## CsFeTiO4 (P321), transition: Néel
r2SCAN linear response, Monte Carlo results
Néel temperature by linear response: 543 K

## Cs₂TeI₄ (P4/mmm)
HSE06 results
calculated band gap: 1.95 eV

## SnSe (P2₁/m)
vdW-DF-cx results
net magnetic moment: 0.00 μB/atom

## Zn(OH)₂ (P2₁2₁2₁)
r2SCAN+D4 results
volume: 10.3 Å³/atom
observed: volume = 10.65 Å³/atom (50 K, diffraction)

## WTi3C4 (R-3m), +2% biaxial strain in the (0001) plane
GFN1-xTB (tight binding) results
volume: 9.8 Å³/atom

## perovskite KMgF3 (Pm-3m)
PW91 results
remark: doubtful
hole mass (harmonic mean over directions): 2.628 m_e

## TaCuAl (Cmcm)
PBE results
net magnetic moment: 0.00 μB/atom

## MnTh₃Sb₂N₃ (P4/nmm)
r²SCAN results
net magnetic moment: 0.00 μB/atom